Calculated properties

At the DFT-r2SCAN level, Cs8Ta6O19 (cesium hexatantalate) (#87) (T = 600 K) shows a κ_L,a of 0.39 W/m·K, a LTC along the b-axis of 0.39 W/m·K and a κ_ph ∥ c of 0.43 W/m·K.
At the DFT-r2SCAN level, TlSrVO4 (P212121) (at 300 K) shows a lattice heat conductivity of 0.89 W/m·K, a monoisotopic lattice thermal conductivity of 0.89 W/m·K, a phonon thermal conductivity κ_ph in grains of size 100 nm of 0.80 W/m·K, a lattice thermal diffusivity (D_lat) of 0.42 mm²/s, a volumetric heat capacity at constant volume of 2.10 MJ/(m³ K) and a C_v-weighted anharmonic phonon linewidth as % of frequency of 4.5.
At the r2SCAN+rVV10 level, Al2SbTe4 (#126) (T = 300 K) shows a κ_L,a of 1.4 W/m·K, a LTC along the b-axis of 1.4 W/m·K and a κ_ph ∥ c of 2.5 W/m·K.
According to r2SCAN+rVV10, Mn2PtS6 (#12) (T = 300 K) has a lattice heat conductivity of 35 W/m·K, a monoisotopic lattice thermal conductivity of 35 W/m·K, a phonon thermal conductivity κ_ph in grains of size 100 nm of 16 W/m·K, a lattice thermal diffusivity (D_lat) of 18 mm²/s, a volumetric heat capacity at constant volume of 1.91 MJ/(m³ K) and a C_v-weighted anharmonic phonon linewidth as % of frequency of 0.29.
According to DFT-r2SCAN, MgCdZn2S4 (#121) (T = 300 K) has a κ_L,a of 11 W/m·K, a LTC along the b-axis of 11 W/m·K and a κ_ph ∥ c of 10 W/m·K.
According to DFT-r2SCAN, CdZnGe2As4 (#82) (T = 300 K) has a κ_L,a of 10 W/m·K, a LTC along the b-axis of 10 W/m·K and a κ_ph ∥ c of 10 W/m·K.
According to r2SCAN+rVV10, ε-indium monoselenide (T = 300 K) has a κ_L,a of 12 W/m·K, a LTC along the b-axis of 12 W/m·K and a κ_ph ∥ c of 1.5 W/m·K. Experiment gives InSe (R3m) a thermal conductivity of 0.76 W/(m K) (along c, 295 K, time-domain thermoreflectance). Experiment gives InSe (γ, R3m) a thermal conductivity of 8.5 W/(m K) (in the basal plane).
According to DFT-r2SCAN, RuPS (#14) (T = 300 K) has a κ_L,a of 38 W/m·K, a LTC along the b-axis of 36 W/m·K and a κ_ph ∥ c of 41 W/m·K.
According to r2SCAN+rVV10, MnOSe (#62) (T = 600 K) has a lattice heat conductivity of 14 W/m·K, a monoisotopic lattice thermal conductivity of 14 W/m·K, a phonon thermal conductivity κ_ph in grains of size 100 nm of 8.5 W/m·K, a lattice thermal diffusivity (D_lat) of 5.4 mm²/s, a volumetric heat capacity at constant volume of 2.53 MJ/(m³ K) and a C_v-weighted anharmonic phonon linewidth as % of frequency of 1.9.
At the DFT-r2SCAN level, LaTiAsO2 (#63) (T = 600 K) (remark: metallic, and in good metals electrons carry most of the heat; the lattice part leaves out scattering by electrons, so may be too high) shows a lattice heat conductivity of 3.4 W/m·K, a monoisotopic lattice thermal conductivity of 3.4 W/m·K, a phonon thermal conductivity κ_ph in grains of size 100 nm of 2.7 W/m·K, a lattice thermal diffusivity (D_lat) of 1.4 mm²/s, a volumetric heat capacity at constant volume of 2.51 MJ/(m³ K) and a C_v-weighted anharmonic phonon linewidth as % of frequency of 4.0.
At the DFT-r2SCAN level, InAl2N3 (#9) (T = 600 K) shows a lattice heat conductivity of 23 W/m·K, a monoisotopic lattice thermal conductivity of 23 W/m·K, a phonon thermal conductivity κ_ph in grains of size 100 nm of 11 W/m·K, a lattice thermal diffusivity (D_lat) of 7.5 mm²/s, a volumetric heat capacity at constant volume of 3.09 MJ/(m³ K) and a C_v-weighted anharmonic phonon linewidth as % of frequency of 0.79.
According to DFT-r2SCAN, La4O4Se2S (#38) (T = 600 K) has a κ_L,a of 2.3 W/m·K, a LTC along the b-axis of 2.8 W/m·K and a κ_ph ∥ c of 1.1 W/m·K.
At the r2SCAN+rVV10 level, Cu2As2Se5 (C2/m) (at 300 K) (remark: metallic, and in good metals electrons carry most of the heat; the lattice part leaves out scattering by electrons, so may be too high) shows a LTC along the b-axis of 1.8 W/m·K.
At the DFT-r2SCAN level, Eu2H3Cl (#164) (T = 300 K) shows a lattice heat conductivity of 2.9 W/m·K, a monoisotopic lattice thermal conductivity of 2.9 W/m·K, a phonon thermal conductivity κ_ph in grains of size 100 nm of 2.3 W/m·K, a lattice thermal diffusivity (D_lat) of 1.7 mm²/s, a volumetric heat capacity at constant volume of 1.69 MJ/(m³ K) and a C_v-weighted anharmonic phonon linewidth as % of frequency of 4.0.
At the r2SCAN+U level, Ba3CoScO6 (#167) (T = 300 K) shows a lattice heat conductivity of 7.5 W/m·K, a monoisotopic lattice thermal conductivity of 7.5 W/m·K, a phonon thermal conductivity κ_ph in grains of size 100 nm of 5.2 W/m·K, a lattice thermal diffusivity (D_lat) of 3.3 mm²/s, a volumetric heat capacity at constant volume of 2.30 MJ/(m³ K) and a C_v-weighted anharmonic phonon linewidth as % of frequency of 1.6.
At the DFT-r2SCAN level, B2 NiAl (Pm-3m) (at 600 K) (remark: metallic, and in good metals electrons carry most of the heat; by r2SCAN, their part is 130 W/(m K) at 300 K; the lattice part leaves out scattering by electrons, so may be too high) shows a lattice heat conductivity of 8.3 W/m·K, a monoisotopic lattice thermal conductivity of 8.4 W/m·K, a phonon thermal conductivity κ_ph in grains of size 100 nm of 6.3 W/m·K, a lattice thermal diffusivity (D_lat) of 2.4 mm²/s, a volumetric heat capacity at constant volume of 3.42 MJ/(m³ K) and a C_v-weighted anharmonic phonon linewidth as % of frequency of 3.3.
At the r2SCAN+U level, BiMnO(PO4) (P-1) (at 300 K) shows a lattice heat conductivity of 2.9 W/m·K, a monoisotopic lattice thermal conductivity of 2.9 W/m·K, a phonon thermal conductivity κ_ph in grains of size 100 nm of 2.0 W/m·K, a lattice thermal diffusivity (D_lat) of 1.3 mm²/s, a volumetric heat capacity at constant volume of 2.27 MJ/(m³ K) and a C_v-weighted anharmonic phonon linewidth as % of frequency of 2.7.
At the DFT-r2SCAN level, NaGaO2 (sodium gallate) (#33) (T = 600 K) shows a lattice heat conductivity of 4.5 W/m·K, a monoisotopic lattice thermal conductivity of 4.5 W/m·K, a phonon thermal conductivity κ_ph in grains of size 100 nm of 3.5 W/m·K, a lattice thermal diffusivity (D_lat) of 1.5 mm²/s, a volumetric heat capacity at constant volume of 2.94 MJ/(m³ K) and a C_v-weighted anharmonic phonon linewidth as % of frequency of 4.2.
At the DFT-r2SCAN level, RbLi2Ga2(BO3)3 (#13) (T = 600 K) shows a κ_ph ∥ c of 1.1 W/m·K.
According to r2SCAN+U, K2CoO2 (#14) (T = 300 K) has a κ_L,a of 1.4 W/m·K, a LTC along the b-axis of 1.4 W/m·K and a κ_ph ∥ c of 1.4 W/m·K.
According to DFT-r2SCAN, Pd(SeO3)2 (#14) (T = 600 K) has a lattice heat conductivity of 5.7 W/m·K, a monoisotopic lattice thermal conductivity of 5.7 W/m·K, a phonon thermal conductivity κ_ph in grains of size 100 nm of 4.0 W/m·K, a lattice thermal diffusivity (D_lat) of 2.2 mm²/s, a volumetric heat capacity at constant volume of 2.62 MJ/(m³ K) and a C_v-weighted anharmonic phonon linewidth as % of frequency of 2.6.
According to DFT-r2SCAN, Sr3MgPdO6 (#167) (T = 300 K) has a κ_L,a of 4.7 W/m·K, a LTC along the b-axis of 4.7 W/m·K and a κ_ph ∥ c of 6.6 W/m·K.
At the r2SCAN+rVV10 level, MgTe (magnesium telluride) (#136) (T = 300 K) shows a κ_L,a of 4.0 W/m·K, a LTC along the b-axis of 4.0 W/m·K and a κ_ph ∥ c of 5.3 W/m·K.
According to r2SCAN+U, Y2TiVO6 (#14) (T = 600 K) has a lattice heat conductivity of 2.9 W/m·K, a monoisotopic lattice thermal conductivity of 2.9 W/m·K, a phonon thermal conductivity κ_ph in grains of size 100 nm of 2.4 W/m·K, a lattice thermal diffusivity (D_lat) of 0.87 mm²/s, a volumetric heat capacity at constant volume of 3.37 MJ/(m³ K) and a C_v-weighted anharmonic phonon linewidth as % of frequency of 4.8.
According to r2SCAN+rVV10, hexagonal lanthanum bromide (T = 600 K) has a lattice heat conductivity of 0.96 W/m·K, a monoisotopic lattice thermal conductivity of 0.96 W/m·K, a phonon thermal conductivity κ_ph in grains of size 100 nm of 0.87 W/m·K, a lattice thermal diffusivity (D_lat) of 0.72 mm²/s, a volumetric heat capacity at constant volume of 1.33 MJ/(m³ K) and a C_v-weighted anharmonic phonon linewidth as % of frequency of 5.0.